crystal; symmetry; case; theory; atomic volume [Å³/atom]; observed
SiSn; No. 24; -; DFT (PBEsol); 26.6; -
La6Cu3Ni; No. 38; -0.5% uniaxial strain parallel to [010]; HSE12s+SOC; 27.6; -
W3MoS3Se5; No. 156; -1% (0001) biaxial strain; rVV10; 20.0; -
Sr3Ni2Rh7; No. 166; -; r2SCAN meta-GGA; 17.6; -
AuVO4; No. 9; -; r2SCAN+rVV10; 15.0; -
FeIr3; No. 63; -; r2SCAN meta-GGA; 13.8; -
Bi2Te2O7; C2/m; -; r2SCAN meta-GGA; 16.8; -
Ta4IrCu3; No. 47; +1.5% uniaxial strain parallel to [010]; DFT (PBEsol); 14.8; -
TmPaS4; P2/m; -; r2SCAN+rVV10; 26.2; -
ZrAgGa2; No. 123; +1.5% (001) biaxial strain; DFT-LDA; 16.9; -
Zr2TiC2; No. 127; -; OFR2; 12.9; -
Mg4HfZrPb2; No. 123; -; HISS; 21.7; -
AgSn2TeS3; No. 166; -; r2SCAN+rVV10; 25.7; -
indium nitride; No. 194; -; DFT (PBEsol); 12.9; InN (P63mc): volume 15.39 Å³/atom (diffraction)
AuAgS4; No. 13; -; r2SCAN meta-GGA; 20.9; -
Nb2Fe3Ge; No. 194; -; r2SCAN meta-GGA; 13.9; -
Tb3V; No. 62; -; r2SCAN meta-GGA; 28.3; -
zinc blende gallium nitride; -; -; vdW-DF3-opt2; 11.6; GaN (P63mc): volume 11.52 Å³/atom (diffraction)
CsZnSi3As5; No. 17; -; HSE06+D3; 23.0; -
CdBeTe2; No. 122; -; HSE06+D3; 26.6; -
Ag3CuTl4Te8; No. 81; -; DFT (PBEsol); 33.2; -
BaAu2GaSn; No. 129; -; r2SCAN meta-GGA; 24.6; -
Ca2Au5Zn5; No. 47; -; r2SCAN meta-GGA; 18.7; -
ZrNbAl; P6mm; no spin; r2SCAN meta-GGA; 18.8; -